Computed values

| crystal | space group | system | theory | remark | result | experimental value |
|---|---|---|---|---|---|---|
| SrPdAgSi2 | I-4m2 | (100) surface, 6.5 Å film | vdW-DF3-opt2 | doubtful: it includes the strain energy of another functional's geometry | surface energy 1.18 J/m² | - |
| monoclinic Ga1 In1 Se2 Te2 Zn1 | C2, monoclinic | - | r2SCAN+rVV10 and r2SCAN | - | elastic constant (C11) 78.8 GPa; elastic constant (C12) 30.3 GPa; elastic constant (C13) 13.3 GPa; elastic constant (C22) 52.6 GPa; elastic constant (C23) 31.2 GPa; elastic constant (C33) 61.7 GPa | - |
| tetragonal In1 Ni3 Zn2 | P4/mmm, tetragonal | - | r2SCAN | - | states at the Fermi level per eV per atom of its element (Ni 3d) 0.71; states at the Fermi level per eV per atom of its element (Zn 3d) 0.012; states at the Fermi level per eV per atom of its element (In 5s) 0.053; states at the Fermi level per eV per atom of its element (In 5p) 0.29 | - |
| orthorhombic As1 H1 Pd2 Sr1 | Cmcm, orthorhombic | - | r2SCAN | - | states at the Fermi level per eV per atom of its element (Sr 4d) 0.20; states at the Fermi level per eV per atom of its element (Pd 4d) 0.28; states at the Fermi level per eV per atom of its element (As 4s) 0.029; states at the Fermi level per eV per atom of its element (As 4p) 0.44; states at the Fermi level per eV per atom of its element (H 1s) 0.052 | - |
| Ba3CdN2O | P4/mmm | - | PBEsol | - | lowest optical phonon at the zone centre (negative if imaginary) 38.36 cm⁻¹ | - |
| tetragonal Au1 Ir4 Sc5 | P4/mmm, tetragonal | - | r2SCAN | - | absorption of a small sphere in water (400 to 700 nm) 23 μm²/μm³; absorption of a small sphere in water (700 to 1350 nm) 3.9 μm²/μm³ | - |
| ZrMoS4 | Pmmn | - | HSE06+D3(BJ) | - | lowest optical phonon at the zone centre (negative if imaginary) 33.35 cm⁻¹ | - |
| triclinic Ca2Cr(PO4)2·2H2O | P-1, triclinic | - | r2SCAN+U | - | calculated band gap 2.44 eV | - |
| CaCu2Ga2 | I4/mmm | - | r2SCAN | - | quadrupole coupling size (Cu) 5.56 MHz; highest NQR line (Cu) 2.78 MHz; field gradient Vzz (Ga) 2.89 ×10²¹ V/m²; field gradient's asymmetry (Ga) 0.00; quadrupole coupling size (Ga) 12.0 MHz; highest NQR line (Ga) 5.98 MHz | - |
| monoclinic C8H6ClNO | P21/c, monoclinic | - | r2SCAN+rVV10 | - | energy above hull 254 meV/atom; cohesive energy 5.16 eV/atom; density 1.58 g/cm³ | - |
| cubic Ag3 F24 Sb4 | I-43d, cubic | - | r2SCAN | - | field gradient Vzz (Ag) -6.89 ×10²¹ V/m²; field gradient's asymmetry (Ag) 0.00; field gradient Vzz (Sb) -0.63 ×10²¹ V/m²; field gradient's asymmetry (Sb) 0.00; quadrupole coupling size (Sb) 8.28 MHz; highest NQR line (Sb) 2.48 MHz | - |
| cubic Bi12 O20 Sn1 | I23, cubic | holes | HSE06+SOC | - | highest power factor over relaxation time (300 K) 11 ×10¹⁰ W/(m K² s); highest power factor over relaxation time (600 K) 26 ×10¹⁰ W/(m K² s); highest power factor over relaxation time (900 K) 33 ×10¹⁰ W/(m K² s) | - |
| Ru2Si/ZnS(110) Schottky contact | - | - | r2SCAN with HSE06 band edges | this method failed a lab check: a barrier's change between two contacts on one III–V crystal; this method failed a lab check: a barrier's change between two nitrides or other such compounds on Si or Ge | electron barrier 1.47 eV; hole barrier 1.89 eV | - |
| monoclinic F3 O5 V3 | Cc, monoclinic | - | r2SCAN+U | - | electron mass (at 7° from c) 1.7 m_e; electron mass (along b) 4.8 m_e; electron mass (at 7° from the normal to the bc plane) 6.5 m_e | - |
| trigonal As2 Sn2 Te5 | P-3m1, trigonal | - | vdW-DF-cx | - | magnetic moment 0.00 μB per atom | - |
| Ca2BiCrO6 | Cmc21 | - | r2SCAN+U | - | rms displacement along one axis at 0 K (Ca) 0.050 Å; rms displacement along one axis at 0 K (Bi) 0.031 Å; rms displacement along one axis at 0 K (Cr) 0.041 Å; rms displacement along one axis at 0 K (O) 0.062 Å | - |
| tetragonal Ba3 O5 Ti1 | I4/mcm, tetragonal | electrons | HSE06+SOC | - | Seebeck coefficient at 900 K (doping 1e+18 per cm³) -741 μV/K; Seebeck coefficient at 900 K (doping 1e+19 per cm³) -543 μV/K; Seebeck coefficient at 900 K (doping 1e+20 per cm³) -345 μV/K; Seebeck coefficient at 900 K (doping 1e+21 per cm³) -149 μV/K | - |
| monoclinic Na5 Se5 U1 | C2/m, monoclinic | - | r2SCAN+rVV10 | - | electron density of states mass 7.1 m_e; effective density of conduction states at 300 K 4.8e+20 per cm³; distance to the next conduction band of its spin 0.03 eV; hole mass 8.0 m_e; hole density of states mass 11 m_e; effective density of valence states at 300 K 8.6e+20 per cm³ | - |
| 3R-WS2 | R3m, rhombohedral | at 300 kelvin | r2SCAN+rVV10 | - | lattice thermal conductivity (a) 200 W/(m K); lattice thermal conductivity (b) 200 W/(m K); lattice thermal conductivity (c) 3.0 W/(m K) | WS2 (P63/mmc): thermal conductivity = 124 W/(m K) (in the basal plane, 295 K), thermal conductivity = 2.9 W/(m K) (along c, 295 K, frequency-domain thermoreflectance) |
| hexagonal Ba3 Fe1 N3 | P63/m, hexagonal | - | r2SCAN | - | electron density of states mass 4.1 m_e; effective density of conduction states at 300 K 2.1e+20 per cm³; distance to the next conduction band of its spin 0.00 eV; hole mass 0.24 m_e; hole density of states mass 0.22 m_e; effective density of valence states at 300 K 2.7e+18 per cm³ | - |
| triclinic C18H20MnN4O8 | P-1, triclinic | - | r2SCAN+rVV10 | - | mean Bader basin volume (N) 14.8 Å³; mean Bader basin volume (H) 4.9 Å³; mean Bader basin volume (Mn) 9.8 Å³; mean Bader basin volume (C) 8.6 Å³; mean Bader basin volume (O) 17.4 Å³ | - |
| tetragonal Bi1 Sb1 Y2 | I41/amd, tetragonal | - | r2SCAN+rVV10 | - | electrons per atom (filled shells, Y 4d) 1.9; electrons per atom (filled shells, Bi 6s) 1.6; band centre from the Fermi level (filled shells, Bi 6s) -10.83 eV; electrons per atom (filled shells, Bi 6p) 3.9; band centre from the Fermi level (filled shells, Bi 6p) -2.24 eV; electrons per atom (filled shells, Sb 5s) 1.5 | - |
| (010) orthorhombic Cu2 Ge1 Se2 Te1 surface | Imm2, orthorhombic | - | r2SCAN | - | surface energy 0.35 J/m² | - |
| rhombohedral F6 Hg1 Na3 | R3, rhombohedral | - | HSE06 | - | lowest optical phonon at the zone centre (negative if imaginary) -437.5 cm⁻¹ | - |
| monoclinic Mo1 Nb8 Ti2 | C2/m, monoclinic | - | r2SCAN | - | interband ε2 (3 eV) 18; interband ε2 (5 eV) 16 | - |
| rhombohedral Cu3 Si2 | R-3m, rhombohedral | - | N12 | - | calculated band gap 0.00 eV | - |
| hexagonal B1 Mg2 N3 Zn1 | P63/mmc, hexagonal | - | phonons at Γ and the response to a field (r2SCAN) | - | static permittivity, as AMSET was given it 8.4; polar phonon's effective energy 68 meV | - |
| orthorhombic Si1 Sr2 Zn3 | Fmmm, orthorhombic | - | r2SCAN+rVV10 | - | volume 24.1 Å³ per atom | - |
| tetragonal As2 Ga1 Ti5 | I4/mcm, tetragonal | - | r2SCAN | - | interband ε2 (3 eV) 11; interband ε2 (5 eV) 8.8 | - |
| NbPtGe | P21/m | - | HSE06 | - | lowest optical phonon at the zone centre (negative if imaginary) 88.36 cm⁻¹ | - |
| tetragonal Pd4 Te1 | P-421c, tetragonal | - | r2SCAN | - | nearest neighbours (Pd–Te) 2.60 Å | - |
| Sr2LaSi4 | Immm | - | r2SCAN | - | states at the Fermi level 0.48 per eV per atom | - |